DFT results

DFT (PBEsol) run on monoclinic Pt₃GeSi₂ (space group Cm) (remark: doubtful: it relaxed to a cell whose proportions differ from the given one's by over 8%) finished: Debye temperature (elastic) = 188.4 K
r²SCAN+rVV10 with HSE06 band edges run on dehydroxylated pyrophyllite (Al2Si4O11) (space group P-1), O vacancy, site 1a at 0 0 0, in the growth that favours it most finished: formation energy with the Fermi level at midgap = 1.38 eV
DFT (r2SCAN) run on tetragonal IrMn₂Cr (space group P4/mmm) finished: magnetization M = 1.14 μB/atom
DFT (r2SCAN) run on cubic PtFe₄W (space group F4̄3m) finished: DOS(E_F) (with SOC) = 0.79 per eV per atom, E_coh with spin-orbit coupling = 5.18 eV per atom
DFT (r2SCAN) run on hexagonal CdPtCe (space group P6̄2m) finished: calculated energy band gap = 0.00 eV
DFT (r2SCAN) run on tetragonal SnScSr (space group P4/nmm) finished: unscreened plasma frequency = 0.72 eV, root mean square (RMS) electron velocity on the Fermi surface = 2.22 ×10⁵ m/s, figure of merit ρ_0λ = 224 ×10⁻¹⁶ Ω m², smallest intraband plasma frequency = 0.46 eV, largest principal value of ω_p = 0.82 eV, ρλ product along the best axis = 181 ×10⁻¹⁶ Ω m²
PET-OMat-S (machine-learned potential) run on L12-ordered Pt₃Co, -0.5% [001] uniaxial strain finished: average volume per atom = 14.6 Å³ per atom [expt.: unstrained Pt3Co (Pm-3m): volume 14.06 Å³/atom (diffraction)]
r²SCAN+U run on monoclinic VAg₂F₆ (space group P2₁/c) finished: average volume per atom = 13.6 Å³ per atom
DFT (PBEsol) run on cubic InPtTa (space group F4̄3m) finished: lowest optical phonon frequency at Γ (imaginary shown as negative) = 152.3 cm⁻¹, Δn (n_e − n_o) = 0.000
DFT (r2SCAN) run on cubic RuNiMgGe (space group F4̄3m) finished: elastic stiffness C11 = 227 GPa, elastic stiffness C12 = 143 GPa, elastic stiffness C44 = 84.0 GPa
DFT (r2SCAN) run on rhombohedral InAuRh₂Sc₄ (space group R3̄m) finished: D(E_F) = 0.67 per eV per atom
DFT (r2SCAN) run on tetragonal Ru₄NbZr₅ (space group P4/mmm) finished: modulus of elasticity in shear = 79.0 GPa, Young's modulus = 206 GPa, Poisson's ratio σ = 0.30, mass density = 8.83 g/cc, bulk modulus B = 173 GPa, universal anisotropy index A^U = 0.23
r²SCAN+rVV10 run on trigonal Tl₂GeAs₂S₆ (space group P3̄) finished: calculated direct gap E_g^dir = 1.02 eV, calculated E_g^SOC = 0.85 eV
r²SCAN+rVV10 run on InS (space group P63/mmc) finished: In phonon band center = 119 cm⁻¹, S phonon band center = 247 cm⁻¹
DFT (r2SCAN) run on hexagonal Mn₁₂Ca₂P₇ (space group P6̄) finished: modulus of elasticity in shear = 66.2 GPa, Young's modulus = 157 GPa, Poisson's ratio σ = 0.18, mass density = 5.23 g/cc, bulk modulus B = 82.5 GPa, universal anisotropy index A^U = 0.02
r²SCAN+U run on tetragonal CoPbRb₂O₄ (space group I4̄) finished: E_hull = 47 meV/atom, mass density = 5.68 g/cc, energy of formation including the spin-orbit interaction = -1.333 eV per atom